| Formula | Space group | System | Functional | Remark | Result | experiment |
|---|---|---|---|---|---|---|
| AgCrSe2 | R3m | - | DFT-r2SCAN | - | hole mass in the heaviest direction 1.21 mₑ; holes' distance to the next band at their edge 0.00 eV; electrons' least distance to the next band, among the states near their edge 0.81 eV; holes' least distance to the next band, among the states near their edge 0.00 eV | - |
| LaPd₂Si₂ | I4/mmm, #139 | - | DFT (LDA) | - | density 7.77 g/cm³; states at Fermi level 0.51 per eV per atom | - |
| Hg₃TiMoO₂F₈ | P-1, #2 | - | r²SCAN with independent particles and HSE06's gap, at 589 nm | - | birefringence at 589 nm, if that lies below the direct gap 0.653; refractive index at 589 nm, if that lies below the direct gap 2.15 | - |
| ordered In₀.₅Ga₀.₅N | P-4m2, #115 | - | DFT-PBEsol | - | lowest optical phonon at the zone centre (negative if imaginary) 146.0 cm⁻¹; mean lattice thermal conductivity at 300 K 93.72 W/(m K); lattice thermal conductivity across the c axis at 300 K 102.4 W/(m K); lattice thermal conductivity along the c axis at 300 K 76.35 W/(m K); mean lattice thermal conductivity at 300 K with a single isotope of each element 100.5 W/(m K) | - |
| niobium | Im-3m, #229 | - | WC | - | volume 18 Å³/atom | volume 17.98 Å³/atom (diffraction) |
| Lu3MgAu2In3 | P-62m | - | DFT-r2SCAN | - | shear modulus 42 GPa; Young's modulus 108 GPa | - |
| ordered Ga₀.₅Al₀.₅N | R3m, #160 | -0.5% uniaxial strain parallel to [1-100] | PBEsol on HSE06 bands with spin–orbit coupling | - | electron mobility at 300 K (mean over directions) 1348 cm²/(V s); electron mobility at 300 K (along the stress) 1293 cm²/(V s); electron mobility at 300 K (across the stress, on average) 1376 cm²/(V s); hole mobility at 300 K (mean over directions) 70.27 cm²/(V s); hole mobility at 300 K (along the stress) 131.6 cm²/(V s); hole mobility at 300 K (across the stress, on average) 39.62 cm²/(V s) | Ga0.5Al0.5N (alloy, P63mc): electron mobility 33.6 cm²/(V s) (film, doped, 1.4e+18 carriers per cm³, 295 K, Hall mobility, van der Pauw Hall effect); Ga0.5Al0.5N (alloy, wurtzite, P63mc): hole mobility 2.7 cm²/(V s) (film, 2.2e+17 carriers per cm³, p-type, Mg-doped, on AlN/sapphire template) |
| CsLaSe₂ | R-3m, #166 | - | r²SCAN+rVV10 | - | formation energy -2.1 eV/atom | - |
| WMoC | R3m, #160 | - | DFT-r2SCAN | - | elastic Debye temperature 467.1 K | - |
| TaWMoAs3 | P3m1 | - | DFT-PBEsol | - | volume 16 Å³/atom | - |
| CaNb2O4 | Pbcm | - | DFT-r2SCAN | - | density 5.47 g/cm³; energy above competing phases 17 meV/atom; cohesive energy 6.67 eV/atom | - |
| zinc blende boron phosphide | F-43m, #216 | strained +1.12% in shear between [110] and [001] | revPBE | doubtful | electron effective mass 0.31 m_e | unstrained BP (zincblende, F-43m): electron mass 0.67 m_e (300 K) |
| Ta₃VZr₄C₄N₄ | P3m1, #156 | W_Ta, sublattice concentration 1/6 | DFT-PBEsol | - | density of states within about 0.4 eV of the Fermi level 0.608 states/eV per atom | - |
| (100) Ba₂Pd₂Sn surface | C2/c, #15 | - | DFT-r2SCAN | - | work function 2.0 eV | - |
| BaHoFe₂O₅ | P4/mmm, #123 | - | DFT-PBE | 4f moments left out | magnetic moment 0.0 μB/atom | - |
| CaMg2Bi2 | P-3m1 | - | r²SCAN+D3(BJ) | - | hole mass (harmonic mean over directions) 0.158 m_e | hole mass 0.46 m_e (single crystal, density-of-states mass from room-temperature Seebeck and Hall data) |
| TiNbN₂ | P-3m1, #164 | - | DFT-PBEsol | - | resistivity at 300 K 46 μΩ cm | - |
| YAlN₂ | P3m1, #156 | +3% biaxial strain parallel to (0001) | DFT-PBEsol | doubtful | hole mass (harmonic mean over directions) 1.744 m_e | - |
| Sr₃PbO₄ | Fmm2, #42 | - | DFT-r2SCAN | - | magnetic moment 0.0 μB/atom | - |
| thallium indium diselenide | I4/mcm, #140 | - | HSE06+D3 | - | formation energy -0.6 eV/atom | - |
| Fe₆NiRh | P4/mmm, #123 | - | DFT-r2SCAN | - | volume 12 Å³/atom | - |
| W₂IrN | P-6m2, #187 | - | DFT-r2SCAN | - | density 18.98 g/cm³; energy above competing phases 40 meV/atom; cohesive energy 7.31 eV/atom; states at Fermi level 0.45 per eV per atom | - |
| KGeOsO₅ | C2/c, #15 | - | DFT-r2SCAN | - | magnetic moment 0.0 μB/atom | - |
| Y3ScO6 | R3 | Ba substituting for Y (site 1 of 3), 1 in 9 | LAK | - | calculated widest gap near the Fermi level 4.826 eV; calculated gap between filled and empty levels 0.022 eV | - |